Q: What does r2SCAN+rVV10 give for rhombohedral Sn₇CsSe₈S₆ (space group R3̄, rhombohedral)?
A: The bulk elastic modulus is 27 GPa.

Q: What does PET-MAD-S 1.6+D3(BJ) (machine-learned potential) give for Ca3AsBrCl2 (space group P4/mmm) (on the lattice of Ca3PBrCl2)?
A: The bulk elastic modulus is 45 GPa.

Task: estimate the r²SCAN result for hexagonal Rh₆YGe₄ (space group P6̄m2, hexagonal).
Answer: bulk elastic modulus 197 GPa

Task: estimate the r²SCAN result for cubic InAuAgSc (space group F4̄3m, cubic).
Answer: bulk elastic modulus 107 GPa

Task: estimate the r²SCAN result for SrWN3 (space group C2/m).
Answer: bulk elastic modulus 103 GPa

Task: estimate the r²SCAN result for SmTm9Bi2Pt2Sn7Ge2SiO42 (space group C2/m).
Answer: bulk elastic modulus 200 GPa

Task: estimate the r²SCAN result for AuBiSb (space group P213).
Answer: bulk elastic modulus 75 GPa

Task: estimate the PET-OMat-S (machine-learned potential) result for Ta2Mn2FeAl (space group Cmcm).
Answer: bulk elastic modulus 184 GPa

Task: estimate the r²SCAN result for monoclinic Ga₂CoMg (space group P2₁/c, monoclinic).
Answer: bulk elastic modulus 98 GPa

Task: estimate the r²SCAN result for orthorhombic Pd₈Ba₂As (space group Amm2, orthorhombic).
Answer: bulk elastic modulus 102 GPa

Task: estimate the PET-MAD-S 1.6 (machine-learned potential) result for Ba2AlIn3Se4Te4 (space group Pm).
Answer: bulk elastic modulus 24 GPa

Q: What does r²SCAN give for tetragonal ordered LaMg₀.₇₅Zn₀.₂₅ (space group P4/mmm, tetragonal)?
A: The bulk elastic modulus is 37 GPa.

Task: estimate the r²SCAN result for tetragonal Ca₅Si₃ (space group I4/mcm, tetragonal).
Answer: bulk elastic modulus 43 GPa

Q: What does r2SCAN+D3(BJ) give for trigonal ordered TiS₀.₂Se₁.₈ (space group P3m1, trigonal) (fixed Hf₅SSe₉ cell)?
A: The bulk elastic modulus is 15 GPa.

Task: estimate the r²SCAN result for cubic Pt₇Ho (space group Fm3̄m, cubic).
Answer: bulk elastic modulus 227 GPa

Q: What does r²SCAN give for CdSeO4 (space group Pmn21)?
A: The bulk elastic modulus is 58 GPa.

Q: What does r2SCAN+rVV10 give for cubic AgBa₂As (space group Fm3̄m, cubic)?
A: The bulk elastic modulus is 37 GPa.

Q: What does r²SCAN give for triclinic Sn₈In₃₂HgS₃₁ (space group P1, triclinic)?
A: The bulk elastic modulus is 29 GPa.

Task: estimate the r²SCAN result for monoclinic RhY₃Ge₃ (space group C2/m, monoclinic).
Answer: bulk elastic modulus 95 GPa

Task: estimate the BEEF-vdW result for hexagonal ZnNaP (space group P6̄m2, hexagonal).
Answer: bulk elastic modulus 42 GPa

Q: What does r²SCAN give for HfNbGa6 (space group P4/mmm)?
A: The bulk elastic modulus is 125 GPa.

Q: What does r2SCAN+rVV10 give for orthorhombic VF₅ (space group P2₁2₁2₁, orthorhombic)?
A: The bulk elastic modulus is 15 GPa.

Q: What does MEAM (force field) give for Cr8Co (space group I4/mmm)?
A: The bulk elastic modulus is 188 GPa.

Task: estimate the r²SCAN result for hexagonal Al₃Zr₅Y (space group P6₃/mcm, hexagonal).
Answer: bulk elastic modulus 96 GPa

Task: estimate the r2SCAN+rVV10 result for orthorhombic ordered In₀.₂₅Ga₀.₇₅S (space group Pnma, orthorhombic).
Answer: bulk elastic modulus 31 GPa

Q: What does r²SCAN give for tetragonal Fe₃Ba₂O₇ (space group P4̄2₁m, tetragonal)?
A: The bulk elastic modulus is 79 GPa.

Task: estimate the r²SCAN result for orthorhombic Zr₂CuLaN₄ (space group Cmcm, orthorhombic).
Answer: bulk elastic modulus 198 GPa

Task: estimate the r²SCAN result for hexagonal MoP.
Answer: bulk elastic modulus 230 GPa
Experiment gives it a bulk modulus of 213 GPa (WC-type hexagonal, powder, 300 K, high-pressure synchrotron XRD).

Q: What does r²SCAN give for trigonal ordered Ba₀.₅Sr₀.₅AlGe (space group P3̄m1, trigonal)?
A: The bulk elastic modulus is 49 GPa.

Q: What does MEAM (force field) give for cubic NiV₇ (space group Im3̄m, cubic)?
A: The bulk elastic modulus is 172 GPa.

Task: estimate the r²SCAN result for orthorhombic IrNiSi₂ (space group Pmc2₁, orthorhombic).
Answer: bulk elastic modulus 202 GPa

Task: estimate the PBEsol result for rhombohedral Co₄Ir (space group R3̄m, rhombohedral).
Answer: bulk elastic modulus 247 GPa